Calculated properties

Q: What does r2SCAN+DMFT at 600 K with no U on the anions give for calcium lanthanum titanium nitride (Ca3LaTi4N8) in Cmm2 (double counting: following, bands: r2scan, kelvin: 600, wavelength: 5000)?
A: The paramagnetic gap from the DMFT optics calculation is 0.0 eV, the 5000 nm optical reflectivity within DMFT is 78 %, the flat-surface solar absorptivity calculated by DMFT is 75 % and the daylight transmittance of a 10 nm film of the metal from dynamical mean-field theory is 72 %.

Q: What does HSE06 give for As1 Cu2 O7 P1 in Cm?
A: The maximum magnitude of the atomic-sphere moment μ(Cu) is 0.79 μ_B.

Q: What does r2SCAN give for δ1-LiZnPO4?
A: The powder d_eff is 0.57 pm/V, the max. d_SHG (all polarizations parallel) is 0.83 pm/V and the Miller coefficient is 0.143 pm/V.

Q: What does r2SCAN with HSE06 band edges give for Ce on Zn's site in Zn2SeS in P-4m2 (in the growth that favours it most)?
A: The energy of defect formation with the Fermi level at the gap centre is 1.63 eV.

Task: estimate the DD-RSH-CAM, as a correction to r2SCAN+rVV10 result for the (110) surface plane of lead tin telluride (Pb3SnTe4) in P4/mmm.
Answer: surface ionization energy (IE) calculated with the DD-RSH-CAM hybrid functional 3.92 eV and depth of the DD-RSH-CAM conduction band minimum below the vacuum level 3.61 eV

Task: estimate the r2SCAN result for intermetallic TaNb2W3Mo6 in Immm.
Answer: energy width ΔE of the hyperbolic window 0.00 eV and interband ε2 averaged over 800–2500 nm 35

Q: What does r2SCAN+rVV10 shifted to the HSE06 gap give for Ge1 Pb4 S4 Te1 in R3m?
A: The calculated blueshift of the absorption onset from the bandgap is 0.21 eV, the energy at which direct absorption first reaches 10 per micrometre is 1.72 eV, the absorption coefficient at 589 nm from direct transitions is 24 per μm and the ideal solar cell efficiency for a 0.5 μm thick absorber with direct absorption only is 25.2 %.

Q: What does r2SCAN give for intermetallic Ca2Ir2Sn in Immm?
A: The N(EF) is 0.43 per eV per atom.

Task: estimate the r2SCAN result for intermetallic Ca3Au3Ga8 in C2/m.
Answer: interband part of Im ε(ω) at a photon energy of 3 eV 14 and interband part of Im ε(ω) at a photon energy of 5 eV 5.4

Q: What does r2SCAN+rVV10 give for C14H12F2N2O3 in P-1?
A: The E_hull is 252 meV atom⁻¹, the atomization energy per atom is 5.08 eV per atom and the D_calc is 1.55 g cm⁻³.

Q: What does r2SCAN+SOC give for electrons in U2SiO8·2H2O in Fddd (remark: The electrons are so heavy that they may hop rather than move in bands, which the calculation assumes)?
A: The Seebeck coefficient α for a doping density of 1e+18/cm³ at 600 K is -841 μV/K, the Seebeck coefficient α for a doping density of 1e+19/cm³ at 600 K is -642 μV/K, the Seebeck coefficient α for a doping density of 1e+20/cm³ at 600 K is -444 μV/K and the Seebeck coefficient α for a doping density of 1e+21/cm³ at 600 K is -244 μV/K.

Task: estimate the LDA result for Ga1 In1 S1 Se1 in Pmn21 (+2% biaxial strain in the (001) plane, other dimensions held) (remark: doubtful: it relaxed to a cell whose proportions differ from the given one's by over 8%).
Answer: directional harmonic mean hole mass ⟨1/mh*⟩⁻¹ 0.500 mₑ, E_strain 4.449 meV atom⁻¹ and mean biaxial stress (tension positive) 1.514 GPa

Q: What does r2SCAN+SOC give for Ca_Ga in Ga2 S2 Te1 in I41md (25% Ca)?
A: The total spin magnetic moment of the cell is 0.969 μ_B, the largest local magnetic moment (spin contribution) is 0.289 μ_B and the largest single-atom μ_orb (magnitude) is 0.022 μ_B.

Q: What does r2SCAN give for intermetallic LaNi2Pt in R-3m?
A: The La 5d partial density of states at the Fermi level per eV per La atom is 0.52, the La 4f partial density of states at the Fermi level per eV per La atom is 0.054, the Ni 3d partial density of states at the Fermi level per eV per Ni atom is 0.86 and the Pt 5d partial density of states at the Fermi level per eV per Pt atom is 0.66.

Task: estimate the r2SCAN shifted to the HSE06 gap result for strontium copper oxide (SrCu2O2) in I41/amd.
Answer: long-wavelength refractive index 2.23, high-frequency dielectric constant ε∞ 4.96, real refractive index (589 nm) 2.35, birefringence in the long-wavelength limit 0.051, Δn(589 nm) 0.078 and νd 12

Task: estimate the PET-OMat-S (machine-learned potential) result for Cs2LiAlCl6 in P-3m1.
Answer: C44 2.39 GPa, VRH Poisson's ratio 0.293, vL (polycrystal) 2.542 km/s, polycrystalline transverse sound velocity 1.376 km/s and Debye temperature ΘD from the average sound velocity 148.8 K

Task: estimate the r2SCAN+rVV10 result for gallium telluride (GaTe) in R3m (at 300 K).
Answer: phononic part of the thermal conductivity 12 W/m·K, isotopically pure lattice thermal conductivity 12 W/m·K, lattice thermal conductivity including grain-boundary scattering (100 nm grains) 5.7 W/m·K, thermal diffusivity α (lattice only) 9.1 mm²/s, isochoric heat capacity Cv 1.31 MJ/(m³ K) and heat-capacity-weighted anharmonic linewidth (% of frequency) 0.64
In the lab, GaTe (C2/m) shows a thermal conductivity of 8 W/(m K) (single crystal, 300 K, laser flash).

Q: What does HSEsol give for palladium sulfide (PdS2) in Pnnm (+3.6% biaxial strain in the (100) plane)?
A: The DOS within ~0.2 eV of EF is 0.407 states/eV per atom.

Task: estimate the r2SCAN result for As1 Sb1 Ti1 Zr1 in P63mc.
Answer: R at λ = 450 nm 47 %, R at λ = 550 nm 48 %, R at λ = 633 nm 48 % and R at λ = 650 nm 48 %

Task: estimate the r2SCAN+U result for iron chromium iridium oxide (FeCrIrO6) in P-31c.
Answer: DOS at the Fermi level (SOC included) 0.16 per eV per atom

Q: What does r2SCAN-L give for neutral Al_Ga in intermetallic CoGa4Al in I4/mcm (24-atom cell)?
A: The DOS within ~0.4 eV of EF is 0.387 states/eV per atom.

Q: What does r2SCAN+rVV10 give for BaZn in P63/mmc?
A: The modulus of rigidity is 5.2 GPa, the elastic modulus is 13.8 GPa, the transverse contraction ratio is 0.33, the D_calc is 4.32 g cm⁻³, the bulk modulus (K) is 11.3 GPa and the universal anisotropic index is 1.4.

Q: What does r2SCAN give for RbCrP2S7 in C2?
A: The critical temperature for antiferromagnetic order is 12 K, the mean-field transition temperature TMF is 22 K, the Curie–Weiss θ is -27 K, the spin-wave bandwidth is 4.5 meV, the spin-wave velocity vsw (maximum) is 3.1 km/s and the minimum magnon velocity v_min is 0.84 km/s.

Q: What does HSE06 give for strontium rhodium oxide (SrRh2O4) in Pnma?
A: The calculated direct band gap is 2.48 eV and the calculated band gap with SOC is 2.49 eV.

Q: What does r2SCAN give for intermetallic Sr2PdSn in Amm2?
A: The energy width ΔE of the hyperbolic window is 0.30 eV and the interband ε2 averaged over 800–2500 nm is 12.

Q: What does r2SCAN give for intermetallic CaSc2Pt3 in P4/mmm?
A: The modulus of rigidity is 40.5 GPa, the elastic modulus is 108 GPa, the transverse contraction ratio is 0.34, the D_calc is 10.5 g cm⁻³, the bulk modulus (K) is 111 GPa and the universal anisotropic index is 0.23.

Q: What does r2SCAN+U give for potassium plutonium niobium oxide (K3PuNb2O9) in P-3m1?
A: The dNN(Nb–O) is 1.99 angstrom, the dNN(Pu–O) is 2.13 angstrom and the dNN(K–O) is 2.87 angstrom.

Q: What does r2SCAN with HSE06 band edges give for Co_Sc in scandium selenide (Sc2Se3) in C2/m (site 4g at 0 0.33 0)?
A: The trap level Et − Ev (0/−1) is 0.59 eV, the trap depth Ec − Et (0/−1) is 0.81 eV, the trap level Et − Ev (−1/−2) is 1.14 eV and the trap depth Ec − Et (−1/−2) is 0.26 eV.

Task: estimate the r2SCAN result for rubidium lead beryllium fluoride (Rb2PbBe2F8) in R-3m.
Answer: Vzz(Be) -0.109 ×10²¹ V/m², Be quadrupolar asymmetry parameter ηQ 0.00, absolute value of the nuclear quadrupole coupling constant of beryllium 0.139 MHz and maximum beryllium nuclear quadrupole resonance (NQR) frequency 0.070 MHz

Task: estimate the r2SCAN result for intermetallic NbVNi14 in P4/mmm.
Answer: Nb atomic magnetic moment μ(Nb) -0.08 μ_B and V atomic magnetic moment μ(V) -0.46 μ_B

Q: What does TASK give for Cd3 Hg1 S1 Te3 in Pm (at 6 GPa)?
A: The calculated minimum direct band gap is 1.400 eV.

Task: estimate the r2SCAN result for Ge1 Mo2 Nb1 Si1 Zr1 in Pm (1 + 1 superlattice).
Answer: D_calc 8.012 g cm⁻³, mean distance to the closest neighbouring atom 2.586 angstrom, lattice parameter along the a axis 6.902 angstrom, length of lattice vector b 3.482 angstrom, cell parameter along the c axis 8.222 angstrom and angle between the a and c axes of the conventional cell 90.01 deg